[PET-MAD-S 1.6 (machine-learned potential)] SrCaNBr (space group R3m): bulk modulus = 52 GPa
[r2SCAN] dititanium nitride (space group P-31m): bulk modulus = 212 GPa
[r2SCAN] ScNbNi6 (space group Pmm2): bulk modulus = 190 GPa
[r2SCAN] TiPd9Bi2 (space group P4/mmm): bulk modulus = 151 GPa
[r2SCAN] Sc3Mg3Pd2Au (space group P-62m): bulk modulus = 86 GPa
[r²SCAN+U] Mn2GeO4 (space group Pbam): bulk modulus = 183 GPa; vs measured: Mn2GeO4 (olivine, Pnma): bulk modulus = 123 GPa (powder, 300 K, high-pressure synchrotron x-ray diffraction)
[r²SCANh] β-HfB2O5: bulk modulus = 246 GPa; vs measured: bulk modulus = 223 GPa (single crystal, synchrotron single-crystal X-ray diffraction in a diamond anvil cell)
[r2SCAN] CaMgPd2Si2 (space group P-3m1): bulk modulus = 87 GPa
[r2SCAN] HfZrTiNi3PdAs4 (space group Pm): bulk modulus = 144 GPa
[r2SCAN] La6CrO12 (space group R-3): bulk modulus = 128 GPa
[PBEsol] UCo2B2 (space group I4/mmm): bulk modulus = 244 GPa
[r²SCAN+U] Ni2FeRuO6 (space group R3): bulk modulus = 200 GPa